Calculated properties

When CsI$_2$Cl (P6$_3$/mmc) is calculated with HSE06+D3, the calculated E$_g$^dir is 2.50 eV, the bandgap calculated with spin–orbit coupling (SOC) is 2.03 eV, the volumetric mass density is 4.70 g/cc and the formation energy with respect to competing phases is 71 meV per atom.
When ZnTiV(PO$_4$)$_3$ (Cc) is calculated with HSE06, the calculated E$_g$^dir is 2.58 eV.
When Cu$_2$ReBr$_6$ (P-3) is calculated with HSE06, the calculated E$_g$^dir is 2.01 eV and the bandgap calculated with spin–orbit coupling (SOC) is 1.81 eV.
We ran r2SCAN+U on BaNi(SeO3)2 (Pnma) and found that its calculated E$_g$^dir is 4.12 eV.
We ran r²SCAN on CaScCF (Pnma) and found that its calculated E$_g$^dir is 1.24 eV.
When SrTi$_2$O$_5$ (C2) is calculated with HSE06, the calculated E$_g$^dir is 4.18 eV and the bandgap calculated with spin–orbit coupling (SOC) is 3.55 eV.
We ran HSE06 on SrLaAgSe$_3$ (P2$_1$/m) and found that its calculated E$_g$^dir is 2.00 eV and its bandgap calculated with spin–orbit coupling (SOC) is 1.93 eV.
We ran HSE06 on K2NaPuO5 (Immm) and found that its calculated E$_g$^dir is 3.22 eV.
When MnGeSb$_2$ (I-42d) is calculated with HSE06+D3, the calculated E$_g$^dir is 1.59 eV and the volumetric mass density is 5.35 g/cc.
We ran HSE06 on Tl$_2$ThPuSe$_4$ (P2/m) and found that its calculated E$_g$^dir is 0.33 eV.
We ran HSE06 on Tl3Cr2Cl9 (P63/mmc) and found that its calculated E$_g$^dir is 3.57 eV and its bandgap calculated with spin–orbit coupling (SOC) is 3.56 eV.
Experiment gives Li3GaP2 (Cmce) a band gap of 2.18 eV (powder, UV-Vis reflectance). We ran HSE06 on Li$_3$GaP$_2$ (Ibam) and found that its calculated E$_g$^dir is 1.40 eV and its bandgap calculated with spin–orbit coupling (SOC) is 1.04 eV.
When Gd$_4$Hf$_3$O$_{12}$ (P-1) is calculated with HSE06, the calculated E$_g$^dir is 5.87 eV and the bandgap calculated with spin–orbit coupling (SOC) is 5.79 eV.
We ran HSE06 on Ba$_2$Ge (Pnma) and found that its calculated E$_g$^dir is 0.31 eV.
We ran HSE06 on Cs$_2$Hg$_2$ZnSiSe$_6$ (C2/c) and found that its calculated E$_g$^dir is 2.10 eV.
When Sr3O2I2 (C2/m) is calculated with r2SCAN+rVV10, the calculated E$_g$^dir is 3.30 eV and the bandgap calculated with spin–orbit coupling (SOC) is 3.25 eV.